DFT results

[PBEsol+DMFT] MoRu5 (space group Cmmm, orthorhombic): max. long-lived d moment (PM state) = 0.163 μB, maximum instantaneous local moment of a d shell = 1.771 μB, QP mass enhancement = 1.205
[r2SCAN, from the optical spectrum] Hf5Si4 (space group P41212): plasma frequency of the conduction electrons = 2.27 eV
[r2SCAN+U] CuMnTeO6 (space group Pc, monoclinic) (remark: Some of its fitted couplings may be false, so none of these values can be relied on): Weiss constant θ = 21 K
[r2SCAN] ZnSn(BO3)2 (space group R-3, rhombohedral), at 300 K: a-axis κph within one 100 nm crystallite = 7.4 W/(m·K), single-grain lattice thermal conductivity κl (b axis, 100 nm grain) = 7.4 W/(m·K), c-axis lattice thermal conductivity of a single 100 nm grain = 5.0 W/(m·K)
[r2SCAN] SrSbO2Te (space group Cmcm, orthorhombic): absolute local spin moment on Te including SOC = 0.00 μB
[r2SCAN] YFe4Si2(120) surface (space group Pnnm, orthorhombic): surface formation energy = 1.90 J m⁻²
[r2SCAN] BaCa3Au4 (space group P4/mmm): formation energy from the elements = -0.77 eV per atom
[HSE06] zinc blende cadmium selenide (space group F-43m, cubic), -3% uniaxial strain along [110]: calculated minimum direct band gap = 1.379 eV, strain energy per atom = 3.908 meV/atom, uniaxial normal stress (compression negative) = -1.449 GPa; vs measured: unstrained CdSe (zincblende, F-43m): band gap 1.7 eV (300 K)
[r2SCAN] Ir2Al9 (space group P21/c, monoclinic), at 300 K: 50% thermal conductivity accumulation frequency = 64 cm⁻¹, 90% thermal conductivity accumulation frequency = 119 cm⁻¹
[r2SCAN] Co3Pt (space group Pmmn, orthorhombic): bulk modulus B0 = 231 GPa
[r2SCAN] HfZr2Pt4Sb4 (space group I-42m): maximum TSM electromechanical coupling k² = 0.0 %, thin-film piezo coefficient e31f (max.) = 0.06 C/m2, maximum energy harvesting figure of merit = 0.02 GPa
[r2SCAN+rVV10] germanium telluride (space group P213, cubic): elastic shear modulus = 27 GPa, tensile modulus = 59 GPa; vs measured: GeTe (R3m): shear modulus 20 GPa (resonant ultrasound spectroscopy at room temperature), Young's modulus 50.9 GPa (resonant ultrasound spectroscopy at room temperature)
[r2SCAN] Be3Ta2N4 (space group P63/mmc, hexagonal), neutral N vacancy: net magnetic moment of the vacancy supercell relative to the pristine supercell = 1 μB
[r2SCAN] Ca6NbO8 (space group Fm-3m, cubic): Nb quadrupolar coupling magnitude = 42.0 MHz, highest zero-field quadrupole resonance frequency of the Nb nuclei = 7.00 MHz
[HSE06] Sb6SeTe8 (space group P3m1, trigonal): calculated minimum direct band gap = 0.359 eV
[SOGGA] Co2Cu5Al (space group R-3m, rhombohedral): calculated bandgap = 0.00 eV
[r2SCAN] Mg3(BO3)F3 (space group P63/m, hexagonal), at 600 K: lattice contribution to the thermal conductivity parallel to a = 4.3 W/(m·K), b-axis lattice thermal conductivity = 4.3 W/(m·K), lattice thermal conductivity along the c axis = 10 W/(m·K)
[r2SCAN] ScIn2AlO6 (space group R3, rhombohedral): elastic constant C11 = 349 GPa, elastic constant C12 = 160 GPa, elastic constant C13 = 114 GPa, elastic constant C33 = 265 GPa, elastic constant C44 = 89.3 GPa, elastic constant C14 = 9.9 GPa
[r2SCAN] Hf2ZrIn3 (space group Cmmm, orthorhombic): ωp = 4.87 eV, vF,rms = 5.97 ×10⁵ m/s, resistivity–mean free path product (ρλ) = 12.8 ×10⁻¹⁶ Ω m², minimum plasma frequency = 4.26 eV, highest plasma frequency ωp in any direction = 5.27 eV, ρ × λ (best axis) = 11.1 ×10⁻¹⁶ Ω m²
[HSE06 + spin-orbit coupling] BaLaCuO3 (space group Cmcm, orthorhombic), conduction-band electrons: S (600 K, doping 1e+18 cm⁻³) = -668 μV/K, S (600 K, doping 1e+19 cm⁻³) = -469 μV/K, S (600 K, doping 1e+20 cm⁻³) = -271 μV/K, S (600 K, doping 1e+21 cm⁻³) = -85 μV/K
[EAM (force field)] Ti2Pd7 (space group C2/m, monoclinic) (remark: without LO-TO splitting): highest Γ-point phonon frequency = 303 cm⁻¹
[r2SCAN] NbV gate on Al2O3 (remark: a learned potential made the glass; this method failed a lab check: effective work function on HfO₂): effective workfunction Φ_eff = 3.72 eV
[r2SCAN] LaNi4B(20-21) surface (space group P6/mmm, hexagonal), no spin: surface formation energy = 1.83 J m⁻²
[r2SCAN + spin-orbit coupling] Ba2Pd(PO4)2 (space group C2/m, monoclinic), conduction-band electrons: max. power factor/τ (T = 300 K) = 18 ×10¹⁰ W/(m K² s), max. power factor/τ (T = 600 K) = 24 ×10¹⁰ W/(m K² s), max. power factor/τ (T = 900 K) = 28 ×10¹⁰ W/(m K² s)
[r2SCAN] Heusler NbCo2Al (space group Fm-3m), -0.8% biaxial strain in the (001) plane: average DOS within approximately ±0.2 eV of the Fermi level = 0.210 states/eV per atom, average vF = 4.521 10⁵ m/s, spin polarisation near the Fermi level = 99.98 %, largest single-site spin moment (m_max) = 1.180 μB, strain energy per atom = 1.690 meV/atom, average in-plane normal stress (+ tensile, − compressive) = -2.607 GPa; vs measured: unstrained NbCo2Al (Fm-3m): ordered moment 0.67 μB (for Co)
[r2SCAN] Fe3Pt4Ag (space group P4/mmm, tetragonal): magnetisation μ0M = 1.11 T, spin polarization ratio at the Fermi level = -52 %
[HSE06+D3] BiSbSe3 (space group Pnma): net magnetization = 0.00 μB per atom
[r2SCAN+rVV10] a-La-Hf-O-N (cation ratio La:Hf = 54:46, N/(N+O) = 0.15) (remark: a learned potential made the glass; this method failed its lab check; its conductivities tend to be low): thermal conductivity at 100 K from Allen-Feldman theory = 0.416 W/(m·K), thermal conductivity at 150 K from Allen-Feldman theory = 0.549 W/(m·K), thermal conductivity at 200 K from Allen-Feldman theory = 0.642 W/(m·K), thermal conductivity at 250 K from Allen-Feldman theory = 0.705 W/(m·K), thermal conductivity at 400 K from Allen-Feldman theory = 0.801 W/(m·K), thermal conductivity at 500 K from Allen-Feldman theory = 0.828 W/(m·K)
[r2SCAN] Sc3Zr3PdTe2 (space group P-62m, hexagonal): bare Drude plasma energy = 3.04 eV, minimum unscreened plasma energy over polarizations = 1.93 eV, energy of the lowest-lying plasmon = 16.17 eV, plasmonic figure of merit −ε′/ε″ at 633 nm = 0.02, αs (opaque sample) = 45 %, fraction of daylight transmitted by a 10-nm-thick film = 31 %
[r2SCAN] CsTmP4O12·6H2O (space group C2/c, monoclinic) (remark: 4f levels left out): energy above the ground-state hull = 29 meV/atom, mass density = 3.05 g cm⁻³
[r2SCAN shifted to the HSE06 gap] LaAuO3 (space group Pbcm, orthorhombic): refractive index for 589 nm light polarised parallel to the a-axis = 2.14, refractive index for 589 nm light polarised parallel to the b-axis = 2.28, nc(589 nm) = 2.50
[r2SCAN] Pd2RhTe2 (space group Ibam): ωp = 3.64 eV, vF,rms = 5.48 ×10⁵ m/s, resistivity–mean free path product (ρλ) = 21.8 ×10⁻¹⁶ Ω m², minimum plasma frequency = 3.26 eV, highest plasma frequency ωp in any direction = 3.84 eV, ρ × λ (best axis) = 17.9 ×10⁻¹⁶ Ω m²